Simulation summary

compound & space group & system & method & remark & result & measured \\
\hline
WMo$_{8}$ intermetallic & I4/mmm & +3.6% equibiaxial strain in (100) & DFT (PBEsol) & - & mean atomic volume 16.1 Å³/atom & - \\
Hf3Si & I4/mmm & (101) surface, ending in half a plane of Si over Hf & DFT (r2SCAN) & - & surface relaxation Δz of the outer Si atoms (relative to the slab center, outward positive) -0.38 angstrom & - \\
thallium lead chloride (Tl$_{3}$PbCl$_{5}$) & P4$_{1}$ & - & r²SCAN shifted to the HSE06 gap + spin-orbit coupling & - & ordinary refractive index at 589 nm 2.32; RI at 589 nm (along c) 2.34 & - \\
rubidium nickel fluoride (Rb$_{2}$NiF$_{6}$) & Fm$\bar{3}$m & conduction electrons & r²SCAN+U + spin-orbit coupling & The electrons are so heavy that they may hop rather than move in bands, which the calculation assumes & S (900 K, doping 1e+18 cm⁻³) -832 uV/K; S (900 K, doping 1e+19 cm⁻³) -634 uV/K; S (900 K, doping 1e+20 cm⁻³) -436 uV/K; S (900 K, doping 1e+21 cm⁻³) -236 uV/K & - \\
BiSb$_{3}$Si$_{2}$O$_{10}$ & P1 & - & DFT (PBEsol) & - & polycrystalline transverse sound velocity 2.629 km/s; Debye temperature Θ$_{D}$ from the average sound velocity 364.7 K; hole effective mass m$_{h}$* harmonically averaged over directions 1.779 m0 & - \\
Ag$_{2}$GeS$_{3}$ & Cmc2$_{1}$ & - & revPBE+D3 & - & calculated bandgap energy 0.56 eV & band gap = 2.04 eV (powder, UV-vis diffuse reflectance) \\
CsK2Pt3P2 & R-3m & - & r²SCAN+rVV10 & - & ρ × λ (worst axis) 48.8 ×10⁻¹⁶ Ω m² & - \\
wurtzite GaN & - & Al$_\text{Ga}$-H$_\text{i}$ pair & hybrid DFT (HSE06) & - & metastable ε(0/-1) − E$_{v}$ 1.90 eV; metastable E$_{c}$ − ε(0/-1) 1.30 eV & - \\
titanium tin carbide (Ti$_{4}$SnC$_{3}$) & P6$_{3}$/mmc & - & DFT (r2SCAN) & - & Sn-site V$_{zz}$ -28.5 ×10²¹ V/m²; tin electric field gradient (EFG) asymmetry parameter 0.00 & - \\
In$_{3}$AsS$_{3}$ & Cm & - & r²SCAN+rVV10 & - & calculated bandgap energy 0.74 eV & - \\
NbCuSiSb & Cmcm & - & DFT (r2SCAN) & - & mean atomic volume 16.6 Å³/atom & - \\
hafnium aluminum carbide (HfAl$_{4}$C$_{4}$) & P$\bar{3}$m1 & - & PBEsol + spin-orbit coupling & - & total e–ph coupling constant 0.22; Σλ_ν/λ for the three lowest phonon branches (ν = 1–3) 12 %; T$_{c}$ 0.00 K; T$_{c}$^aniso 0.13 K; electronic specific heat coefficient γ including electron-phonon enhancement 3.9 mJ/(K² mol of formula units); total density of states at E$_{F}$ (spin up + spin down) 0.15 per eV per atom & - \\
FeRh2Al3 & P4/mmm & - & DFT (r2SCAN) & - & compression modulus 161 GPa & - \\
TiFe$_{2}$Pt$_{9}$ intermetallic & P4/mmm & - & DFT (r2SCAN) & - & Ti-site V$_{zz}$ -0.26 ×10²¹ V/m²; titanium electric field gradient (EFG) asymmetry parameter 0.02; magnitude of C$_{Q}$(Ti) 1.58 MHz; highest NQR transition frequency for Ti 0.339 MHz & - \\
Sb(0001)/La$_{2}$SiO$_{5}$(100) stack & - & - & r²SCAN+rVV10 & - & minimum distance across the interface d$_{min}$ 2.99 angstrom; potential step due to the interface dipole 0.72 eV & - \\
MnW(PO$_{4}$)$_{2}$ & P2$_{1}$/m & - & r²SCAN+U shifted to the HSE06 gap & - & real part of the refractive index at 589 nm with the electric field 29° off the a axis 1.86; refractive index at 32° from [001] at a wavelength of 589 nm 1.91; b-axis refractive index at 589 nm 1.92 & - \\